Computed values

With r2SCAN, we obtain for FeCo4SiB2 [I4/mcm] a magnetic moment of 0.00 μB per atom. When unstrained Ti2N (P42/mnm) is measured, the volume is 12.37 Å³/atom (diffraction). With PBEsol, we obtain for ε-dititanium nitride (-1% biaxial strain in the (110) plane) a V/N of 11.8 Å³/atom. Calculations on a-B₆₀H₃₄Si₆ (mass density 1.976 g cm⁻³) with r²SCAN+rVV10 (remark: a learned potential made the glass; this method failed its lab check; its conductivities tend to be low) yield an Allen–Feldman κ at 100 K of 0.324 W/m-K, an Allen–Feldman κ at 150 K of 0.470 W/m-K, an Allen–Feldman κ at 200 K of 0.589 W/m-K, an Allen–Feldman κ at 250 K of 0.688 W/m-K, an Allen–Feldman κ at 400 K of 0.886 W/m-K and an Allen–Feldman κ at 500 K of 0.960 W/m-K. With r2SCAN, we obtain for ordered Sc₃SiSe₁.₅S₀.₅ [C2/m] a number of electrons in occupied 3d states per Sc atom of 1.9, a Sc 3d-band center vs. EF (occupied states) of -2.97 eV, a number of electrons in occupied 3p states per Si atom of 3.4, a Si 3p-band center vs. EF (occupied states) of -2.12 eV, a number of electrons in occupied 4p states per Se atom of 4.8 and a Se 4p-band center vs. EF (occupied states) of -4.63 eV. With r2SCAN, we obtain for Ti₄Sn₂N [I4/mmm] a bulk resistivity times mean free path along the axis where the product is largest of 19.3 ×10⁻¹⁶ Ω m². With r²SCAN+rVV10 with HSE06 band edges, we obtain for a v_{N} center in C₂H₄CdN₈O₂ [P1̄] (site 2i at 0.24 0.89 1.0, in equilibrium with the phases into which the crystal would decompose) an energy of defect formation with the Fermi level at the gap centre of 3.02 eV. With r2SCAN, we obtain for HfIr₂ [Cmmm] a density ρ of 19.52 g/cm³, a nearest-neighbor distance averaged over all atoms of 2.748 Å, a unit cell dimension a of 3.983 Å, a unit-cell parameter b of 12.35 Å, a unit-cell parameter c of 3.894 Å and a mean Hf-site bond distance (CN = 12) of 2.854 Å. With r2SCAN, we obtain for LaAl₄Am₃O₁₂ [C2] a calculated band-gap energy (incl. SOC) of 0.00 eV. Calculations on MnCr₃(PO₄)₆ [P1] with r²SCAN+U yield a T_Curie of 202 K, a molecular-field ordering temperature of 308 K, a Weiss temperature θW of 180 K, a bandwidth of spin-wave excitations of 232 meV, a stiffness constant D in the magnon dispersion E = Dq² of 289 meV Å² and an exchange stiffness coefficient of 2.0 pJ/m. With r²SCAN+rVV10, we obtain for a-Hf₀.₇₈Si₀.₂₂O₀.₈N₀.₈ (remark: a learned potential made the glass) a density ρ of 8.547 g/cm³, a Young modulus of 162 GPa, an average coordination number of the cations of 5.48, a mean nearest-neighbour bond distance of 2.067 Å and a formation energy E_f of -2.52 eV per atom. With r2SCAN, we obtain for TbCu(SO4)(OH)3 [Pnma] a stiffness matrix element C11 of 122 GPa, a stiffness matrix element C12 of 64.0 GPa, a stiffness matrix element C13 of 55.1 GPa, a stiffness matrix element C22 of 155 GPa, a stiffness matrix element C23 of 60.0 GPa and a stiffness matrix element C33 of 138 GPa. Measurements on YSF (P63/mmc) find a volume of 19.75 Å³/atom (diffraction). With r2SCAN, we obtain for YSF (yttrium fluorosulfide) [Cmcm] a V/N of 20.6 Å³/atom. With r²SCAN+rVV10, we obtain for AlPSe₂S₂ [P1] a stiffness matrix element C45 of -0.1 GPa, a stiffness matrix element C46 of -1.0 GPa and a stiffness matrix element C56 of 2.3 GPa. With r2SCAN, we obtain for YbPdTl [P-62m] a L* value of 81, a CIELAB a* of 5, a CIELAB yellow-blue coordinate b* of 8 and a C* value in CIELAB color space of 9. Calculations on a neutral v_{Pt} center (4-fold site) in LaPt₄Zn₂Al [R3̄m] (32-atom cell, from the pure elements) with rev-vdW-DF2 (remark: doubtful: it includes the strain energy of another functional's geometry) yield an energy of formation of 1.11 eV. With r2SCAN, we obtain for the (101) surface of PuOF (plutonium oxyfluoride) [P4/nmm] (outermost layer OF, subsurface Pu) a depth of empty surface states below the conduction band minimum of 0.21 eV and an isotropic surface stress f (tensile positive) of 2.6 N/m. With HSE06, we obtain for a nearest-neighbor P_{Si}–Hᵢ pair in α-quartz silica (remark: P_Si–H_i(+2) is lower with its parts further apart) a (2+/0) defect level above the top of the valence band of 3.20 eV. Calculations on Tl3Mn2Br2Cl5 [I4/mmm] with r²SCAN+U+rVV10 yield an electron effective mass in the ab plane of 0.39 m_e and an electron effective mass along c of 9.7 m_e. With r²SCAN+rVV10, we obtain for Y₈GaP₃Te₄ [R3̄m] an average Bader volume of Y of 16.2 Å^3, an average Bader volume of Ga of 34.1 Å^3, an average Bader volume of P of 32.2 Å^3 and an average Bader volume of Te of 39.5 Å^3. Calculations on C₉H₁₀N₄O₃ [P1̄] with r²SCAN+rVV10 yield a stiffness matrix element C44 of 4.5 GPa, a stiffness matrix element C55 of 10.3 GPa, a stiffness matrix element C66 of 7.6 GPa, a stiffness matrix element C14 of 1.6 GPa, a stiffness matrix element C15 of -3.0 GPa and a stiffness matrix element C16 of -1.5 GPa. Calculations on a neutral Au vacancy (site 2 of 3) in Au5Ag6Cu [Immm] (36-atom cell, from the pure elements) with PET-OMAD-S (machine-learned potential) yield an energy of formation of 1.04 eV. Calculations on Zr vacancy in Sr4Zr3TiO12 [P-1] (site 1b at 0 0 0.5) with HSE06 yield a (0/4−) defect level above the top of the valence band of 1.44 eV and a (0/4−) defect level below the bottom of the conduction band of 2.79 eV. With r2SCAN, we obtain for a-Si₀.₉₂Sc₀.₀₈O₁.₇₀₇N₀.₁₆₉ (remark: a learned potential made the glass) a calculated energy gap including band tails of 3.893 eV. Calculations on Mn₃SnO₈ [R3̄m] with r²SCAN+U yield an electron effective mass of 2.20 m_e. Calculations on Cs2Ge3Cl8 [C2/m] with HSE06 yield a calculated smallest direct band-gap energy Eg,dir of 3.69 eV and a calculated band-gap energy (incl. SOC) of 3.68 eV. Calculations on Y3AuSe2 [Immm] with r²SCAN+rVV10 yield a density of states at the Fermi energy including spin-orbit interaction of 0.71 per eV per atom. Calculations on Ag₁₀Ge₃S₁₁ [P1̄] with r2SCAN yield a shortest Ge–S bond length of 2.18 Å and a shortest Ag–S bond length of 2.41 Å. Calculations on LaNi₄Sn₁₂ [Im3̄] with r2SCAN yield a main component Vzz of the EFG tensor at La of 0.00 ×10²¹ V/m², a main component Vzz of the EFG tensor at Ni of 0.38 ×10²¹ V/m², an asymmetry parameter of the electric field gradient at Ni of 0.00, a modulus of the nickel nuclear quadrupole coupling e²Qq/h of 1.50 MHz, a frequency of the uppermost Ni NQR line of 0.752 MHz and a main component Vzz of the EFG tensor at Sn of 13.3 ×10²¹ V/m². With r²SCAN+U, we obtain for HgMoO₄ (mercury(II) molybdate) [P1̄] a density ρ of 7.29 g/cm³ and a formation energy with respect to competing phases of 34 meV atom⁻¹. With PBEsol, we obtain for Hg2CdZnO4 [I-42m] (remark: without LO-TO splitting) a highest-frequency Γ mode without LO–TO splitting of 485 1/cm. With r2SCAN, we obtain for the (0001) surface of ZnRhF₆ [R3̄] (outermost layer a half-occupied layer of Zn, subsurface 3 F) a surface formation energy of 0.47 J m⁻². With r²SCAN+rVV10 on a learned potential's paths, we obtain for vacancy-mediated selenium self-diffusion in ordered MgTe₀.₂Se₀.₈ [I4̄m2] (ion charge: -2, path: the easiest) an E_mig of 1.23 eV.